Calculated properties

crystal  symmetry  case  method  remark  highest zone-center phonon [cm-1]  experiment
TaRh₃  P6₃/mmc  cell parameters taken from WRh₃  SevenNet-0 (machine-learned potential)  without LO-TO splitting  211  -
RbPbIrH6  P3m1  -  r2SCAN  without LO-TO splitting  2065  -
magnetite (iron(II,III) oxide)  Fd-3m  -  r2SCAN+rVV10  without LO-TO splitting  669  highest zone-centre phonon = 668 cm⁻¹ (magnetite, single crystal, A1g, highest of the Raman-active modes, polarized Raman)
Ru3Sb2  P-3m1  -  PBEsol  without LO-TO splitting  247  -
V₃Pb  Pm-3n  cell parameters taken from V₃Pt  PBEsol  without LO-TO splitting  309  -
Zr2AgIn  Pmm2  -  PBEsol  without LO-TO splitting  204  -
Ag₆CdIn  P4/mmm  -  WC  without LO-TO splitting  174  -
Cd₄MgSeTe₄  I-4m2  -  SOGGA  without LO-TO splitting  276  -
Ba₄In  I4/m  -  PET-OMAD-S (machine-learned potential)  without LO-TO splitting  92  -
NaLi₂Sb  R3m  -  PBEsol  doubtful; without LO-TO splitting  399  -
reidite (zirconium silicate)  -  under biaxial strain of +1.6% in the (001) plane  PBEsol  without LO-TO splitting  839  unstrained ZrSiO4 (I41/a): highest zone-centre phonon = 887 cm⁻¹ (298 K, Raman)
CdBe3Te4  Pmm2  -  r2SCAN  without LO-TO splitting  496  -
Hg₅Se₂Te₃  R3m  -0.75% [1-100] uniaxial strain  SevenNet-l3i5 (machine-learned potential)  without LO-TO splitting  157  -
La₂Hf₂O₅Te₂  I4/mmm  -  r2SCAN+rVV10  without LO-TO splitting  864  -
Zr₂FeIr₂CoGa₂  P-4m2  -  PBEsol  without LO-TO splitting  262  -
La₄Pb₃  I-43d  -  r2SCAN  without LO-TO splitting  116  -
NaLa₂InTe₄  P2/m  -  B3LYP  without LO-TO splitting  141  -
CsAgAlF₆  C2  -  HSE06  without LO-TO splitting  618  -
Al5Sb3Te3  Pmm2  -  r2SCAN+rVV10  without LO-TO splitting  362  -
FrK₃Cl₄  Cmmm  -  HISS+SOC  without LO-TO splitting  162  -
MnFeTi₂O₆  P1  -  r2SCAN+U  without LO-TO splitting  685  -
CaMgSeS  Amm2  uniaxial [010] strain of -3.6%, laterally clamped  r2SCAN  without LO-TO splitting  374  -
WCr₂  Fd-3m  -  r2SCAN  without LO-TO splitting  437  -
eulytine (bismuth orthosilicate)  -  -  r2SCAN  without LO-TO splitting  984  -